DFT results

At the r²SCAN+rVV10 shifted to the HSE06 gap level, RbAgMnSe2 (Cmme) shows a refractive index at 589 nm (along a) of 2.66, a refractive index at 589 nm (along b) of 2.48 and a refractive index at 589 nm (along c) of 2.54. At the r²SCAN+D4 level, CdZrTe2I2 (P-3m1) shows a volume of 34.2 Å³ per atom. At the r²SCAN+rVV10 level, Mo6MgTe6 (C2/m) shows a computed layer band gap of 0.00 eV. At the r2SCAN level, the (0001) surface of NbNi (R-3m) shows a surface energy of 2.30 J/m². At the r2SCAN level, AgPt5Ge (P4/mmm) shows an interband ε2 (0.5 eV) of 84, an interband ε2 (0.75 eV) of 56, an interband ε2 (1 eV) of 37, an interband ε2 (1.25 eV) of 29, an interband ε2 (1.5 eV) of 28 and an interband ε2 (2 eV) of 20. According to r2SCAN, Al2CaLi2Ge2 (R-3m) has a colour CIELAB (L*) of 77, a colour CIELAB (a*) of -2, a colour CIELAB (b*) of -3 and a colour CIELAB (C*) of 4. At the HSE06 + SOC level, electrons in NaBrO3 (P213) shows a Seebeck coefficient at 300 K (doping 1e+18 per cm³) of -758 μV/K, a Seebeck coefficient at 300 K (doping 1e+19 per cm³) of -560 μV/K, a Seebeck coefficient at 300 K (doping 1e+20 per cm³) of -361 μV/K and a Seebeck coefficient at 300 K (doping 1e+21 per cm³) of -163 μV/K. According to r2SCAN, the (001) surface of Mg5RhPd5Bi (Pmmm) has a surface energy of 0.47 J/m². According to PBEsol, RuMoWV (F-43m) has a bulk modulus of 287 GPa. At the r²SCAN50 level, Al3InP3N (P3m1) shows a computed band gap of 2.41 eV. At the BEEF-vdW level, InFe2Ti (P4/mmm) shows a net moment of 0.28 μB per atom. According to r2SCAN, Cu3K3P2 (R-3m) (absolute temperature 300 K) has a frequency below which heat is carried (50%) of 40 cm-1 and a frequency below which heat is carried (90%) of 113 cm-1. According to r²SCAN+rVV10 with HSE06 band edges, HfSiS(001) on top of CdCN2(01-12) (remark: this method failed a lab check: a barrier's change between two metals on one substrate) has an electron barrier of 1.89 eV and a hole barrier of 1.70 eV. According to LDA, Ti4CN3 (Cmmm) has a density of states within about 0.2 eV of the Fermi level of 0.369 states/eV per atom. According to r2SCAN, Ga6CuRh (Cmmm) has an energy of formation of -0.20 eV per atom. At the HSE06 level, O on P's site in Zn2Sn2As3P (C2) shows a transition level above valence band (+1/-1) of 0.58 eV and a transition level below conduction band (+1/-1) of 0.39 eV. According to r²SCAN+rVV10, AuHgRb2Cl6 (C2/m) has a net moment of 0.00 μB per atom. According to r2SCAN, scheelite-type silver(I) perrhenate has a volume of 13.9 Å³ per atom. Experimentally, AgReO4 (I41/a) has a volume of 14.18 Å³/atom (297 K, diffraction). According to r2SCAN, orthorhombic CaHfO3 (Pnma) has an energy of formation of -3.68 eV per atom. Experimentally, it has a formation enthalpy of -433 kcal/mol (298 K). At the r²SCAN+rVV10 level, Al3YN4 (Cm) shows a shear modulus of 63 GPa and a Young's modulus of 167 GPa. According to r2SCAN, Fe3Mn2Ge (I41/amd) has a colour CIELAB (L*) of 82, a colour CIELAB (a*) of 0.00, a colour CIELAB (b*) of 4 and a colour CIELAB (C*) of 4. According to r2SCAN, CeZr2GeO8 (I-42m) has a field gradient Vzz (Ge) of 1.92 ×10²¹ V/m², a field gradient's asymmetry (Ge) of 0.00, a quadrupole coupling size (Ge) of 9.08 MHz and a highest NQR line (Ge) of 1.51 MHz. According to r²SCAN+rVV10, Bi2ZnSr (Pnma) has a volume of 29.4 Å³ per atom. According to PBEsol+DMFT, Se incorporated on the O sublattice (next to 1 Ni and 2 W) in monoclinic nickel tungsten oxide (1 out of 16) (remark: not the ground state) has a largest lasting moment of a d shell in the paramagnet of 1.873 μB and a largest instantaneous moment of a d shell of 1.913 μB. According to HSE06, YInP2O8 (I-4m2) has a computed band gap of 5.29 eV. At the PBEsol level, GaPd4 (Cmmm) (using the Pd4Si cell parameters) shows a lowest optical phonon at the zone centre (negative if imaginary) of 121.0 cm⁻¹. According to r2SCAN, Al10V (Fd-3m) has an elastic constant (C11) of 139 GPa, an elastic constant (C12) of 74.6 GPa and an elastic constant (C44) of 71.8 GPa. At the PBEsol level, the (110) facet of AlNiCoNb (F-43m) (10.4 Å thick layer) shows a work function of 4.40 eV. According to r2SCAN, Ga4InRh5 (P4/mmm) has a unscreened plasma energy of free electrons of 4.80 eV, a least unscreened plasma energy over polarisations of 4.74 eV, a lowest plasmon of 19.04 eV, a sunlight absorbed by an opaque piece of 46 %, a daylight through a 10 nm film of 29 % and a width of hyperbolic range of 0.00 eV. According to r²SCAN+D4, BiSb3Te6 (R-3m) has a barrier to sliding of 2.36 meV/Å². At the r2SCAN level, PdTiP (Pnma) shows a mean Bader charge (Ti) of 1.45 e, a mean Bader charge (Pd) of -0.44 e and a mean Bader charge (P) of -1.01 e. According to r²SCAN + SOC, V2CSb (R-3m) has an orbital moments (spins along c, V) of -0.010 μB, an orbital moments (spins along c, Sb) of -0.003 μB, an orbital moments (spins along a, V) of -0.011 μB and an orbital moments (spins along a, Sb) of -0.001 μB.